compound  space group  system  expt.  functional  remark  result
CdInPS  #160  free carriers (electrons)  -  r²SCAN + SOC  -  Seebeck coefficient at 300 K (doping 1e+18 per cm³) -221 μV/K; Seebeck coefficient at 300 K (doping 1e+19 per cm³) -76 μV/K; Seebeck coefficient at 300 K (doping 1e+20 per cm³) -22 μV/K
SrNiSnN  #129  -  -  SevenNet-0 (machine-learned potential)  -  lowest optical phonon at the zone centre (negative if imaginary) 51.70 cm⁻¹
Cs2CaF4  I4/mmm  -  -  DFT (r2SCAN)  -  mean Bader charge (Cs) 0.90 e; mean Bader charge (Ca) 1.66 e; mean Bader charge (F) -0.87 e
Cs2AmCl6  I4/mmm  -  -  r²SCAN+rVV10  -  other spins edge below the valence band top 0.88 eV; other spins edge above the conduction band bottom 2.21 eV
Hf$_{3}$NiPdAuAl$_{3}$  #174  -  -  DFT (r2SCAN)  -  reflectance (450 nm) 51 %; reflectance (550 nm) 51 %; reflectance (633 nm) 54 %; reflectance (650 nm) 55 %
Zr$_{4}$ZnP  #124  -  -  DFT (r2SCAN)  -  electrons per atom (filled shells, Zr 4d) 3.2; band centre from the Fermi level (filled shells, Zr 4d) -1.42 eV; electrons per atom (filled shells, Zn 3d) 9.9; band centre from the Fermi level (filled shells, Zn 3d) -7.04 eV; electrons per atom (filled shells, P 3p) 3.6; band centre from the Fermi level (filled shells, P 3p) -4.16 eV
cubic ZnSe(110)/cubic SrZrO$_{3}$(110) junction  -  -  -  r²SCAN+rVV10 with HSE06 band edges  -  valence offset (film less substrate) 2.32 eV; conduction offset (film less substrate) -0.186 eV
NbW$_{3}$S$_{6}$Te$_{2}$  #8  neutral missing sulfur atom (v$_{\mathrm{S}}$) (site 3 of 6), 24-atom cell  -  r²SCAN+D3(BJ)  -  mean outward shift of the defect site's first shell of neighbours -0.099 Å; largest shift of a host atom 0.146 Å
SrS$_{2}$O$_{7}$  #2  -  -  DFT (r2SCAN)  -  mean phonon frequency (Sr) 130 cm-1; mean phonon frequency (S) 673 cm-1; mean phonon frequency (O) 504 cm-1
Mn/ZrO$_{2}$ interface  -  -  -  DFT (r2SCAN)  a learned potential made the glass; this method failed a lab check: effective work function on HfO₂  effective work function 4.20 eV
Ba2IrNSe  P4/mmm  -  -  r²SCAN+rVV10  -  field gradient Vzz (Ba) -12.7 ×10²¹ V/m²; field gradient's asymmetry (Ba) 0.99; quadrupole coupling size (Ba) 72.5 MHz; highest NQR line (Ba) 41.8 MHz; field gradient Vzz (N) -4.57 ×10²¹ V/m²; field gradient's asymmetry (N) 0.00
Ta$_{2}$O$_{5}$  #55  -  Ta2O5 (Amm2): band gap 4.0 eV (powder, diffuse reflectance)  revTPSS  -  calculated smallest direct gap 3.142 eV
LaRuC2  Amm2  -  -  r²SCAN+rVV10  doubtful: it includes the strain energy of another functional's geometry  energy relative to the Cmcm structure 26.98 meV/atom
Ir$_{2}$AuIn$_{4}$  #166  -  -  DFT (r2SCAN)  -  plasma frequency 4.74 eV; rms Fermi velocity 6.46 ×10⁵ m/s; resistivity times mean free path 15.1 ×10⁻¹⁶ Ω m²; lowest plasma frequency 4.22 eV; highest plasma frequency 4.98 eV; resistivity times mean free path along best axis 14.4 ×10⁻¹⁶ Ω m²
BaPtIn$_{2}$Ge  #107  -  -  DFT (r2SCAN)  -  states at Fermi level with spin-orbit coupling 0.42 per eV per atom
Ru$_{3}$Ni$_{2}$Al$_{5}$  #10  -  -  DFT (PBEsol)  -  reflectance at 589 nm 53.50 %; refractive index at 589 nm 2.782; extinction coefficient at 589 nm 3.103; refractive index at 193 nm 2.342; extinction coefficient at 193 nm 1.938
WSTe  #160  at 4.5 GPa  -  RS-DDH  -  calculated band gap 0.75 eV
BaMn$_{2}$NP  #63  -  -  hybrid DFT (HSE06)  not the ground state  net moment 1.26 μB/atom
α-Ga(111)/rhombohedral InSe(0001) stack  -  -  -  r²SCAN+rVV10  -  shortest distance across 2.65 Å; interface dipole 0.13 eV
RbNa$_{2}$SbO$_{4}$  #121  -  -  hybrid DFT (HSE06)  -  calculated smallest direct gap 4.511 eV
Sr$_{2}$Bi$_{2}$Se$_{5}$  #164  -  -  r²SCAN+rVV10 and r²SCAN  -  electron Frohlich coupling 1.12; electron polaron binding 21 meV; electron polaron mass 0.32 m_e; hole Frohlich coupling 1.75; hole polaron binding 33 meV; mean longitudinal polar phonon 18 meV
Y$_{2}$S$_{3}$  #11  -  Y2S3 (monoclinic, P21/m): band gap 2.58 eV  hybrid DFT (HSE06)  -  calculated band gap 2.00 eV
SrGa2O4  I-42d  -  -  DFT (r2SCAN)  -  quadrupole coupling size (Ga) 22.9 MHz; highest NQR line (Ga) 12.3 MHz; field gradient Vzz (O) 9.36 ×10²¹ V/m²; field gradient's asymmetry (O) 0.56; quadrupole coupling size (O) 5.80 MHz; highest NQR line (O) 1.65 MHz
ScAgS$_{2}$  #156  -  -  SevenNet-0 (machine-learned potential)  -  energy of formation -1.23 eV/atom
C$_{2}$H$_{6}$ClCuN$_{7}$  #14  -  -  r²SCAN+rVV10  -  hole mass (along b) 20 m_e; hole mass (at 6° from the normal to the ab plane) 22 m_e; hole mass (at 6° from a) 30 m_e
Cu2ZnSiS3Te  Cm  -  -  r²SCAN+rVV10  doubtful  hole mass (harmonic mean over directions) 0.739 m_e
WSTe on HfS2  -  -  -  HSE06 with r²SCAN's spin-orbit shift  unreliable, as it has next to no gap  calculated lower sheet's gap 2.01 eV; calculated upper sheet's gap 1.65 eV
Ta$_{3}$FeRu$_{2}$  #65  -  -  DFT (r2SCAN)  -  mean Bader charge (Ta) 1.05 e; mean Bader charge (Fe) -0.53 e; mean Bader charge (Ru) -1.30 e
Ca$_{3}$Pd$_{2}$Zn$_{2}$P$_{4}$  #164  -  -  DFT (r2SCAN)  -  electrons per atom (filled shells, Pd 4d) 9.4; band centre from the Fermi level (filled shells, Pd 4d) -3.31 eV; electrons per atom (filled shells, Zn 3d) 10; band centre from the Fermi level (filled shells, Zn 3d) -7.20 eV; electrons per atom (filled shells, P 3p) 4.5; band centre from the Fermi level (filled shells, P 3p) -2.79 eV
Cs2GeCl6  Fm-3m  Sb on Ge's site  -  r²SCAN+rVV10 with HSE06 band edges  -  transition level above valence band (+1/0) 1.81 eV; transition level below conduction band (+1/0) 1.65 eV; transition level above valence band (0/-1) 2.61 eV; transition level below conduction band (0/-1) 0.85 eV
Cd$_{2}$PoSe  #115  -  -  r²SCAN+rVV10  -  energy of formation -0.48 eV/atom
YIrF$_{6}$  #148  -  -  DFT (r2SCAN)  -  electron density of states mass 8.4 m_e; effective density of conduction states at 300 K 6.1e+20 per cm³; distance to the next conduction band 0.00 eV; hole mass 14 m_e; hole density of states mass 23 m_e; effective density of valence states at 300 K 2.8e+21 per cm³